| compound | symmetry | case | functional | remark | result | experiment |
|---|---|---|---|---|---|---|
| BiTe2 | P-3m1 | - | rev-vdW-DF2 | - | V/N 33.7 A^3/atom | - |
| Al2GeMgN4 | I-42m | - | r²SCAN | - | compression modulus 190 GPa | - |
| Mo2Pd3Pt | Pmm2 | - | r²SCAN | - | real part ε1 of the complex permittivity for 633 nm light 4.7; imaginary part of the dielectric function at 633 nm 32 | - |
| NSr2 | Fd-3m | - | r2SCAN+rVV10 | - | G-modulus 18.2 GPa; tensile modulus 46.7 GPa; Poisson's ratio σ 0.28; mass per unit volume 3.70 g cm⁻³; bulk modulus (K) 35.2 GPa; Ranganathan–Ostoja-Starzewski anisotropy index 0.95 | NSr2 (R-3m): density = 3.547 g/cm³ (X-ray), bulk modulus = 33 GPa (synchrotron powder XRD in a diamond-anvil cell at room temperature) |
| CaO5Te2 | P21/c | vacant oxygen site, Wyck. 4e, frac. coords 0.48 0.61 0.09, defect's lowest-energy growth limit | r2SCAN with HSE06 band edges | further charges may be stable | defect formation energy at the valence band maximum (q = +2) -3.40 eV; defect formation energy at the valence band maximum (q = +1) -0.85 eV; defect formation energy at the valence band maximum (q = 0) 1.21 eV | - |
| Ac3CeO8Rb3 | R-3m | - | r²SCAN | - | average Bader volume of Rb 27.0 Å3; average Bader volume of Ce 16.5 Å3; average Bader volume of Ac 23.6 Å3; average Bader volume of O 18.4 Å3 | - |
| C32H26N2 | P-1 | - | r2SCAN+rVV10 | - | V/N 9.3 A^3/atom | - |
| AgBiK2 | Cmcm | - | r2SCAN+rVV10 | - | dNN(Ag–Bi) 2.78 Å; dNN(K–Bi) 3.59 Å | - |